- IrLa$_4$Te$_3$ in Cmmm: r2SCAN+rVV10 ⟨q$_{Bader}$⟩(La) 1.53 e, ⟨q$_{Bader}$⟩(Ir) -2.13 e, ⟨q$_{Bader}$⟩(Te) -1.33 e
- Nb$_2$TaZn in P4/mmm: r2SCAN CIE L* 81, a* 0.00, CIE b* 3, chroma (C*$_{ab}$) 3
- (010) ordered Cd$_{0.5}$Zn$_{0.5}$S surface in Cm, slab thickness = 5.9 Å: PBEsol surface EA 3.90 eV
- AmRbS$_2$ in P6$_3$/mmc: r2SCAN+rVV10 magnitude of the Am spin magnetic moment with spin-orbit coupling 5.67 μB, net spin moment with SOC 5.84 μB per formula unit
- silicon monoselenide (SiSe) in Cmc2$_1$: r2SCAN+rVV10 and r2SCAN stiffness matrix element C$_{44}$ 9.7 GPa, stiffness matrix element C$_{55}$ 13.1 GPa, stiffness matrix element C$_{66}$ 20.2 GPa
- gold diantimonide (AuSb$_2$) in Pnnm, keeping the PdSb$_2$ lattice: PET-OMAD-S (machine-learned potential) (remark: without LO-TO splitting) highest optical phonon frequency at Γ 201 cm⁻¹
- FePd$_{12}$Sn$_3$ in P4/mmm: r2SCAN (remark: the magnetic order is undecided) total magnetic moment per atom 0.30 μ_B/atom
- silicon ditelluride (SiTe$_2$) in P$\bar{3}$m1: Eliashberg theory (on r2SCAN's linear response, with PBEsol's spin-orbit correction) (remark: relaxed again to a c axis 8% longer than its try's) r2SCAN electronic specific heat coefficient γ, including any spin-orbit correction 6.17 mJ/(mol K²), anisotropic Eliashberg T$_c$ (r2SCAN, with any spin-orbit correction) 4.3 K, dimensionless e-ph coupling constant 0.79, r2SCAN-based isotropic Migdal–Eliashberg critical temperature corrected for spin-orbit interaction where applicable 3.9 K
- FeGaNb$_4$ in P4/mcc: r2SCAN maximum sphere-projected spin moment 1.96 μB
- CrHfKS$_4$ in Pm: r2SCAN occupied S 3p band center relative to the valence band maximum -2.53 eV
- sodium tellurite (Na$_2$TeO$_3$) in P2$_1$/c, free carriers (electrons): r2SCAN with spin–orbit coupling S at carrier concentration 1e+18 cm⁻³ and T = 900 K -722 μV K⁻¹, S at carrier concentration 1e+19 cm⁻³ and T = 900 K -524 μV K⁻¹, S at carrier concentration 1e+20 cm⁻³ and T = 900 K -327 μV K⁻¹, S at carrier concentration 1e+21 cm⁻³ and T = 900 K -143 μV K⁻¹
- MgPb$_2$S$_5$Sn$_2$ in R3m: r2SCAN+SOC (remark: doubtful: it includes the strain energy of another functional's geometry) formation enthalpy -0.68 eV per atom
- LiTl2GaF6 in Fm-3m: r2SCAN valence-band separation E$_{v1}$ − E$_{v2}$ 0.00 eV
- CuK$_2$Se$_4$V in Fddd: r2SCAN+rVV10 D$_{calc}$ 3.93 g/cm3, atomisation energy per atom 3.74 eV per atom
- CrMoSe$_4$ in P$\bar{6}$m2: r2SCAN+rVV10 electric field gradient V$_{zz}$ at Cr -4.26 ×10²¹ V/m², quadrupole asymmetry parameter for chromium 0.71, size of the Cr NMR quadrupolar coupling C$_Q$ 15.4 MHz, highest Cr NQR frequency 8.34 MHz, electric field gradient V$_{zz}$ at Mo -7.01 ×10²¹ V/m², quadrupole asymmetry parameter for molybdenum 0.07
- ordered Mg$_{0.2}$Hg$_{0.8}$S$_{0.2}$Se$_{0.8}$ in R3m: PET-OMat-S (machine-learned potential) (remark: without LO-TO splitting) highest optical phonon frequency at Γ 277 cm⁻¹
- ZrSeS on WSe2: r2SCAN+rVV10 binding energy E$_b$ 15.5 meV/Å², vertical distance between the layers 3.42 Å, interface dipole Δ 0.0860 eV
- orthorhombic zinc monoantimonide in Pbca: r2SCAN+rVV10 volume 24.1 A^3/atom; vs expt.: volume 24.41 Å³/atom (diffraction)
- Na$_2$S$_5$U$_2$ in Cmce: r2SCAN maximum sphere-projected spin moment 1.86 μB
- Au$_4$Bi$_3$Sn$_2$ in C2/m: r2SCAN density of electronic states g(E) within roughly 0.2 eV on either side of the Fermi level 0.463 states/eV per atom
- ordered In$_{0.75}$Ga$_{0.25}$Te in I$\bar{4}$2m: r2SCAN+rVV10 formation enthalpy -0.36 eV per atom
- RbIn3S5 in P2/m: HSE06 (remark: without LO-TO splitting) highest optical phonon frequency at Γ 352 cm⁻¹
- C in I4/mmm: r2SCAN+D3(BJ) volume 7.3 A^3/atom; vs expt.: C (Fd-3m): volume 5.67 Å³/atom (293 K, diffraction)
- Sr2NiN2 in I4/mmm: r2SCAN shear modulus μ 40.7 GPa, Young's modulus 104 GPa, Poisson's ratio (μ) 0.28, D$_{calc}$ 4.79 g/cm3, K 76.5 GPa, A$_U$ 0.64
- ScNbO4 in Pnc2, holes: HSE06 with spin–orbit coupling (remark: The holes are so heavy that they may hop rather than move in bands, which the calculation assumes) S at carrier concentration 1e+18 cm⁻³ and T = 600 K 842 μV K⁻¹, S at carrier concentration 1e+19 cm⁻³ and T = 600 K 643 μV K⁻¹, S at carrier concentration 1e+20 cm⁻³ and T = 600 K 445 μV K⁻¹, S at carrier concentration 1e+21 cm⁻³ and T = 600 K 249 μV K⁻¹
- In5GaS8 in I-4, at 300 K: r2SCAN (remark: metallic, and in good metals electrons carry most of the heat; the lattice part leaves out scattering by electrons, so may be too high) a-axis lattice thermal conductivity of a single 100 nm grain 0.61 W/mK, single-grain lattice thermal conductivity κ$_l$ (b axis, 100 nm grain) 0.61 W/mK, κ$_L$ ∥ c (within one 100 nm grain) 0.46 W/mK
- O$_{14}$S$_4$Te in P2$_1$/c: r2SCAN+rVV10 bulk modulus K 21 GPa
- Li$_4$MnO$_6$Rh in C2: r2SCAN+U CBM effective mass 6.40 mₑ
- arsenic triselenide (As$_2$Se$_3$) in Pnma, (101) face: r2SCAN+rVV10 γ$_{surf}$ 0.23 J/m2
- La$_3$Sn$_3$Zn in C2/m: r2SCAN shear modulus μ 32.2 GPa, Young's modulus 81.5 GPa, Poisson's ratio (μ) 0.27, D$_{calc}$ 6.78 g/cm3, K 58.4 GPa, A$_U$ 0.67
- LaOBr on SiH: r2SCAN+rVV10 binding energy E$_b$ 7.17 meV/Å², vertical distance between the layers 2.75 Å, interface dipole Δ -0.0435 eV
- C$_3$LuN$_6$Y in Cm: r2SCAN onset energy of strong light absorption (abs. coeff. 10/μm) 4.176 eV, R(589 nm) 14.88 %, refractive index at 589 nm 2.256, absorption index k at 589 nm 0.000, refractive index at 193 nm 2.338, absorption index k at 193 nm 1.440